NaCl-type CaS by DFT-PBE => mean linear expansion coefficient α at 300 K 14.30 ×10⁻⁶ K⁻¹, heat-capacity-weighted average of the mode Grüneisen parameters at 300 K 1.496, heat capacity at constant pressure (300 K) 47.12 J/(mol K), entropy at 298.15 K 57.28 J/(mol K) [lab value: linear thermal expansion coefficient = 17 10⁻⁶/K (rock salt, 298 K), heat capacity = 47.4 J/(mol K) (single crystal, 298 K), standard entropy = 56.5 J/(mol K) (B1, 298 K)]
monoclinic B<sub>4</sub>PN<sub>3</sub> (Cm) by PET-OMAD-S (machine-learned potential) => mean linear expansion coefficient α at 300 K 3.167 ×10⁻⁶ K⁻¹, heat-capacity-weighted average of the mode Grüneisen parameters at 300 K 1.012, heat capacity at constant pressure (300 K) 90.64 J/(mol K), entropy at 298.15 K 48.240 J/(mol K)
tetragonal YScSb<sub>2</sub> (yttrium scandium antimonide) (P4/mmm) by DFT-PBEsol => mean linear expansion coefficient α at 300 K 11.06 ×10⁻⁶ K⁻¹, heat-capacity-weighted average of the mode Grüneisen parameters at 300 K 1.495, heat capacity at constant pressure (300 K) 97.24 J/(mol K), entropy at 298.15 K 150.04 J/(mol K)
body-centered cubic Ba by DFT-PBE => mean linear expansion coefficient α at 300 K 22.29 ×10⁻⁶ K⁻¹, heat-capacity-weighted average of the mode Grüneisen parameters at 300 K 0.869, heat capacity at constant pressure (300 K) 26.22 J/(mol K), entropy at 298.15 K 63.42 J/(mol K) [lab value: linear thermal expansion coefficient = 18 10⁻⁶/K (273 to 373 K), Grüneisen parameter = 0.9 (298 K, approximate), heat capacity = 28.1 J/(mol K) (298.15 K, evaluated compilation), standard entropy = 62.5 J/(mol K) (298.15 K, evaluated compilation)]
B3P2N (Imm2) by PET-OMAD-S (machine-learned potential) => mean linear expansion coefficient α at 300 K 3.080 ×10⁻⁶ K⁻¹, heat-capacity-weighted average of the mode Grüneisen parameters at 300 K 0.778, heat capacity at constant pressure (300 K) 82.08 J/(mol K), entropy at 298.15 K 52.110 J/(mol K)
cubic Al<sub>3</sub>BP<sub>4</sub> (P-43m) by PET-OMAD-S (machine-learned potential) => mean linear expansion coefficient α at 300 K 3.344 ×10⁻⁶ K⁻¹, heat-capacity-weighted average of the mode Grüneisen parameters at 300 K 0.529, heat capacity at constant pressure (300 K) 159.12 J/(mol K), entropy at 298.15 K 154.88 J/(mol K)
Nb, at 1.5 GPa by DFT-PBE => mean linear expansion coefficient α at 300 K 7.377 ×10⁻⁶ K⁻¹, heat-capacity-weighted average of the mode Grüneisen parameters at 300 K 1.675, heat capacity at constant pressure (300 K) 25.17 J/(mol K), entropy at 298.15 K 36.04 J/(mol K) [lab value: Nb (Im-3m) at ambient pressure: linear thermal expansion coefficient = 7.2 10⁻⁶/K, Grüneisen parameter = 1.59 (298 K, ultrasonic bulk modulus with handbook expansion and heat capacity), heat capacity = 25.3 J/(mol K) (annealed); Nb (bcc, Im-3m) at ambient pressure: standard entropy = 36.4 J/(mol K) (298.15 K)]
B2 CsBr by DFT-PBEsol => mean linear expansion coefficient α at 300 K 49.95 ×10⁻⁶ K⁻¹, heat-capacity-weighted average of the mode Grüneisen parameters at 300 K 2.220, heat capacity at constant pressure (300 K) 54.46 J/(mol K), entropy at 298.15 K 114.20 J/(mol K) [lab value: linear thermal expansion coefficient = 47 10⁻⁶/K (cubic, 273 K), Grüneisen parameter = 1.93 (expansion), heat capacity = 52.9 J/(mol K) (298.15 K, evaluated compilation), standard entropy = 113 J/(mol K) (298 K)]